First-principles data

At the r2SCAN+rVV10 level, IIn2La2 (P6_3/mmc, #194) (wavelength: 633, thickness: 10) shows a lowest of the three principal plasma energies of 2.37 eV, an optical reflectivity at a wavelength of 633 nm of 48 %, a quasi-static Q_LSPR (−ε_1/ε_2) at 633 nm of 0.00, a L* value of 73, a CIE a* of 1 and a CIE 1976 colour parameter b* of 3.

According to r2SCAN+rVV10, Y3NCl6 (P-1) has a net spin moment of 0.00 Bohr magnetons per atom.

According to PBE, Mo5N6Ta (P3m1, #156) has a volume of 12.2 Å^3/atom.

According to r2SCAN, RbO3F (R3m) (remark: doubtful) has a volume of 18.9 Å^3/atom.

According to at 0 K, r2SCAN, CFKO3Zn (P-6c2, #188) has a largest clamped electro-optic coefficient of 0.98 pm/V, a maximum ratio of clamped n³r to the dielectric constant in the field direction of 0.64 pm/V and a n³r^S in the optimum orientation of 4.1 pm/V.

According to r2SCAN+rVV10, AcKO6Sn2 (P4/mmm, #123) has a decomposition energy (negative if stable) of 19 meV atom⁻¹ and a cohesive energy E_c of 5.34 eV/atom.

At the DD-r2SCANH with spin-orbit coupling level, Cs2AgBiF6 (Fm-3m) shows a DD-r2SCANH minimum direct gap minus fundamental gap of 0.55 eV.

According to r2SCAN+rVV10, NaBe2(BO3)F2 (Cc) has a decomposition energy (negative if stable) of 35 meV atom⁻¹.

At the PBEsol level, LiBeSb (P4/nmm) shows a volume of 17.6 Å^3/atom. When LiBeSb (P63mc) is measured, the volume is 16.78 Å³/atom (diffraction).

At the PBEsol level, anhydrite (calcium sulphate) (Cmcm, #63) shows a formation energy of -2.31 eV/atom. When it is measured, the formation enthalpy is -1434.1 kJ/mol, or -2.4772 eV/atom (orthorhombic, 298 K).

At the r2SCAN level, Ca2PtSr (Pnma, #62) shows a net spin moment of 0.00 Bohr magnetons per atom.

According to LDA, SSe3Y4 (Pm-3m, #221) has a v_L (polycrystal) of 5.040 km s⁻¹, a polycrystalline shear wave velocity of 2.591 km s⁻¹ and a Θ_D (elastic) of 308.8 K.

At the r2SCAN level, HNZr (F-43m, #216) shows a calculated density of 5.62 g cm⁻³, a decomposition energy (negative if stable) of -4 meV atom⁻¹ and a cohesive energy E_c of 5.57 eV/atom.

At the HSE06 level, lithium praseodymium tungstate (LiPrW2O8) (P-1, #2) shows a formation energy of -2.54 eV/atom.

At the r2SCAN level, AuCsI4O12 (C2, #5) shows a formation energy of -0.45 eV/atom.

According to LDA, RuO2 (P42/mnm) (+2% biaxial strain in the (001) plane) has a volume of 10.3 Å^3/atom. In the lab, unstrained RuO2 (P42/mnm) shows a volume of 10.46 Å³/atom (diffraction).